DFT results

- SnSi5 (I-4m2, no. 119): PBEsol (remark: without LO-TO splitting) maximum zone-center phonon frequency (no LO-TO splitting) 475 cm-1
- LaAg3B2 (P6/mmm, no. 191): r2SCAN compression modulus 116 GPa
- Li8MgGe (P-4m2, no. 115): PBE formation energy per atom -0.15 eV/atom
- HgInAlS4 (I-4, no. 82): r2SCAN largest principal effective mass of holes 2.02 mₑ, splitting between the top two valence bands at the VBM 0.40 eV, minimum vertical separation between the two lowest conduction bands near the CBM 2.28 eV, minimum splitting between the top two valence bands near the VBM 0.00 eV, energy of the lowest opposite-spin conduction state above the conduction band minimum 0.00 eV, absolute VBM offset between spin channels 0.00 eV
- Ba2ScAgSi2 (P-4m2): r2SCAN+rVV10 formation energy per atom -0.53 eV/atom
- CsBaAu3Sb2 (R-3m): r2SCAN+rVV10 volume per atom 32.9 Å³ per atom
- Sc2GeF8 (Imm2, no. 44): HSE06 computed band gap 5.56 eV
- NaFeF3 (Cmcm, no. 63): spin-polarised G0W0@HSE06 separation between the conduction band edge and the lowest unoccupied d level in G₀W₀ starting from HSE06 1.36 eV
- Tl2HgTe2 (P2_1/c, no. 14): r2SCAN+rVV10 compression modulus 17 GPa
- ScAlN2, (110) film, about 8 Å thick ({100} on the underlying cubic axes), with Lu for the outermost Sc: HSEsol computed band gap 1.58 eV
- spinel CdCr2Se4 (Fd-3m, no. 227), under uniaxial strain of +2% in the [111] direction: RPBE maximum spin magnetic moment on a single atom 2.855 μ_B
- AgSbP2Se6 (R3, no. 146): r2SCAN+rVV10 computed direct band gap 1.63 eV
- AsTeI (Pc, no. 7): r2SCAN+rVV10 volume per atom 33.3 Å³ per atom
- CrVO4-type VPO4: PBE (remark: not the ground state) formation energy per atom -2.20 eV/atom
- K3CoAs2 (Ibam, no. 72), ISPIN = 1: r2SCAN volume per atom 29.6 Å³ per atom
- KFe2S3 (Cmcm, no. 63): r2SCAN D_calc 2.97 g cm⁻³, signed distance to the hull of all other phases (positive above) -32 meV per atom, atomization energy per atom 4.08 eV/atom [observed: density 3.04 g/cm³ (rasvumite, from X-ray cell)]
- CaMgSn (Pnma, no. 62): r2SCAN+rVV10 volume per atom 26.6 Å³ per atom [observed: volume 26.68 Å³/atom (diffraction)]
- NiAs-type ZrTe: r2SCAN+D4 D_calc 7.60 g cm⁻³, signed distance to the hull of all other phases (positive above) 82 meV per atom, Fermi-level density of states 0.37 per eV per atom
- Al4As3P (P-43m): PET-OMat-S+D3(BJ) (machine-learned potential) (remark: without LO-TO splitting) maximum zone-center phonon frequency (no LO-TO splitting) 404 cm-1
- KCu4S3 (P4/mmm, no. 123): r2SCAN+rVV10, from the Fermi surface directionally averaged Drude plasma energy 2.23 eV
- Li3Nb2B6 (P-6m2): r2SCAN D_calc 3.61 g cm⁻³, atomization energy per atom 5.50 eV/atom, Fermi-level density of states 0.27 per eV per atom
- TaPt2Al (P4/mmm): PBEsol (remark: without LO-TO splitting) maximum zone-center phonon frequency (no LO-TO splitting) 311 cm-1
- ordered CdTe0.5S0.5 (P-4m2, no. 115): LDA volume per atom 27.9 Å³ per atom
- w-BN (P6_3mc, no. 186): PBEsol Debye temperature derived from elastic moduli 1904 K [observed: Debye temperature 1400 K (wurtzite, 300 K)]
- ordered Hf0.5Ti0.5O2 (I4_1/amd, no. 141): PBEsol D_calc 6.713 g cm⁻³, average nearest-neighbour interatomic distance 1.845 Å, a-axis lattice constant 6.737 Å, lattice parameter c 6.330 Å, average Ti-site bond length (4 nearest neighbors) 1.796 Å [observed: Hf0.5Ti0.5O2 (Pbcn): density 7.21 g/cm³]
- rock-salt ZnO (Fm-3m): a calculation of effective masses (r2SCAN on HSE06's structure, without spin-orbit coupling) minimum eigenvalue of the hole effective-mass tensor 0.95 mₑ, largest principal effective mass of holes 0.95 mₑ, splitting between the top two valence bands at the VBM 0.00 eV, closest approach in energy of the next band to the lowest conduction band in the vicinity of the CBM 5.00 eV, minimum splitting between the top two valence bands near the VBM 0.00 eV [observed: ZnO (wurtzite, P63mc): hole mass 0.59 m_e (single value)]
- Mo2AsN (P-6m2, no. 187): r2SCAN electrical resistivity at 300 K 30.6 μΩ·cm
- Cs4CoO2Te (I4_1/amd, no. 141): r2SCAN formation energy per atom -1.25 eV/atom
- normal spinel MgAl2O4, -3% axial strain along [001] at fixed cross-section: PBEsol electron effective mass m* 0.38 mₑ
- LiGeI3 (R3c, no. 161): HSE06 computed band gap 1.93 eV
- Fe3Sc2Ga3Se12 (P6_3, no. 173): r2SCAN (remark: the magnetic order is undecided) net magnetization 0.25 μ_B/atom
- GaAlBAs3 (P3m1, no. 156): LDA computed lowest direct bandgap 0.421 eV